DFT results

| compound | space group | system | method | remark | result | measured |
|---|---|---|---|---|---|---|
| Hf2Zr2CN3 | P3m1 | - | hybrid DFT (HSE06) | - | energy of formation -1.5 eV per atom | - |
| Zr-Ni-Sn compound ZrNi4Sn | F-43m, no. 216 | - | DFT (r2SCAN) | - | permittivity at 633 nm (ε1) 3.0; permittivity at 633 nm (ε2) 27 | - |
| Hf-Nb-Sn compound Hf4NbSn3 | I4/mcm, no. 140 | - | DFT (r2SCAN) | - | plasma frequency 2.50 eV; rms Fermi velocity 2.72 ×10⁵ m/s; resistivity times mean free path 23.5 ×10⁻¹⁶ Ω m²; lowest plasma frequency 1.92 eV; highest plasma frequency 3.38 eV; resistivity times mean free path along best axis 14.2 ×10⁻¹⁶ Ω m² | - |
| Ca(HSeO3)2·H2O | P-1, no. 2 | - | DFT (r2SCAN) | - | shear modulus 19.3 GPa; Young's modulus 48.5 GPa; Poisson ratio 0.25; density 3.18 g/cm³; hydrostatic bulk modulus 32.1 GPa; universal anisotropy index 0.96 | - |
| ordered Zn0.25Cd0.75Te | Amm2, no. 38 | - | SOGGA11 | - | highest zone-centre vibration of the computed cell 177.7 cm⁻¹; energy of mixing from ZnTe and CdTe in the P42/mnm structure 10.69 meV/atom | - |
| ordered MgBiS2I0.5Br0.5 | Cm, no. 8 | - | r²SCAN+D3(BJ)-ATM | doubtful: it includes the strain energy of another functional's geometry | energy of mixing from MgBiS2Br and MgBiS2I in the C2/m structure -2.669 meV/atom | - |
| BaAg2O2 (barium silver oxide) | I4_1/amd, no. 141 | - | HSEsol | - | calculated band gap 3.1 eV | - |
| Li6Gd2UN6 (lithium gadolinium uranium nitride) | P-31m, no. 162 | - | DFT (r2SCAN) | - | elastic constant (C11) 251 GPa; elastic constant (C12) 73.7 GPa; elastic constant (C13) 55.2 GPa; elastic constant (C33) 198 GPa; elastic constant (C44) 71.3 GPa; elastic constant (C15) 29.2 GPa | - |
| CsTl2PbCl5 | Immm | - | hybrid DFT (HSE06) | - | calculated least direct gap 3.48 eV; calculated band gap with spin-orbit coupling 2.81 eV; calculated least direct gap with spin-orbit coupling 2.81 eV | - |
| In-Ga-Sn compound In6Ga3Sn | R32, no. 155 | - | DFT (r2SCAN) | - | density 6.78 g/cm³ | - |
| Hf2Zr3CrN6 (hafnium zirconium chromium nitride) | P-3m1, no. 164 | titanium at the zirconium position (site 2 of 2), 1 out of 9 | DFT-PBEsol | - | density of states within about 0.4 eV of the Fermi level 0.305 states/eV per atom; spin polarisation near the Fermi level -15.20 %; net spin moment of the cell 5.311 μB; largest spin moment on one atom 1.776 μB | - |
| In4Au8Bi3Sb (indium gold bismuth antimonide) | Fmm2, no. 42 | - | DFT (r2SCAN) | - | density 12.06 g/cm³; mean distance to the nearest neighbour 2.854 Å; lattice constant a 8.817 Å; lattice constant b 11.24 Å; lattice constant c 15.46 Å; mean distance from Bi to its 6 nearest neighbours 2.949 Å | - |
| Fe-Pd compound FePd3 | Pmmn, no. 59 | up-down-up-down spin configuration | DFT (r2SCAN) | - | net moment 0.0 μB per atom | FePd3 (Cu3Au type, Pm-3m): saturation moment per atom = 1.1 μB (atomically ordered, low temperature) |
| TiPdGe (titanium palladium germanide) | Pnma, no. 62 | (100) facet, Ti termination above Pd | DFT (r2SCAN) | - | tensile surface stress averaged over directions -2.0 N/m | - |
| Y6RhS4 (yttrium rhodium sulfide) | Cmcm, no. 63 | - | DFT (r2SCAN) | - | site moments (Rh) 0.04 μB | - |
| CrSn2TaO8 (chromium tin tantalum oxide) | Immm, no. 71 | - | hybrid DFT (HSE06) | - | largest spin moment on one atom 2.602 μB | - |
| W-Ga-Al compound WGaAl4 | P6_322, no. 182 | - | DFT (r2SCAN) | - | states at Fermi level with spin-orbit coupling 0.14 per eV per atom | - |
| CsMnCl3·2H2O | Pcca | - | r²SCAN+U | - | mean phonon frequency (Cs) 49 cm-1; mean phonon frequency (Mn) 157 cm-1; mean phonon frequency (O) 378 cm-1; mean phonon frequency (H) 1654 cm-1; mean phonon frequency (Cl) 142 cm-1 | - |
| AgPtSbS2 | Cmc21 | - | DFT (r2SCAN) | - | calculated band gap 0.2 eV | - |
| Ag3Pd3IrO8 (silver palladium iridium oxide) | C2/m, no. 12 | - | DFT (r2SCAN) | - | states at the Fermi level 0.21 per eV per atom | - |
| LaInO3 (lanthanum indium oxide) | P6_3/mmc, no. 194 | ε_[11-20] = -2%, uniaxial | r²SCAN+SOC | - | volume 16 Å³ per atom | unstrained LaInO3 (Pnma): volume = 13.97 Å³/atom (295 K, diffraction) |
| Ca2Pd3Si2 (calcium palladium silicide) | C2/m, no. 12 | - | DFT (r2SCAN) | - | elastic constant (C46) 3.2 GPa | - |
| NaLiSO4 | I-4, no. 82 | - | DFT (r2SCAN) | - | mean electron mass 0.60 electron masses | - |
| Rb2NaCoF6 (rubidium sodium cobalt fluoride) | Immm, no. 71 | - | r²SCAN+U | - | mean on site force constant (Rb) 44 N/m; mean on site force constant (Na) 64 N/m; mean on site force constant (Co) 362 N/m; mean on site force constant (F) 91 N/m | - |